How well do first-principles methods describe NaUF6 (R-3)?

Lattice constant c. Calculations give 7.741 Å with PBEsol. In the lab it is 15.746 Å (single crystal, 100 K, single-crystal X-ray diffraction).

Lattice constant a. Calculations give 7.3 Å with PBEsol. In the lab it is 5.41 Å (single crystal, 100 K, single-crystal X-ray diffraction).